Simulation summary

- orthorhombic FeTe2: rev-vdW-DF2 Fe spin moment 0.00 Bohr magnetons
- orthorhombic FeOCl in Pmmn: optB88-vdW Fe spin moment 3.36 Bohr magnetons
- cubanite (CuFe2S3): RPBE Fe spin moment 2.94 Bohr magnetons [measured: ordered moment = 3.2 μB (orthorhombic cubanite, single crystal, for Fe, neutron diffraction)]
- wüstite (FeO): r²SCAN Fe spin moment 3.47 Bohr magnetons [measured: ordered moment = 4.03 μB (for Fe, for the composition Fe₀.₉₉O, at 8 K, by neutron diffraction, on a powder)]
- andradite garnet Ca3Fe2Si3O12: r²SCAN+D4 Fe spin moment 3.99 Bohr magnetons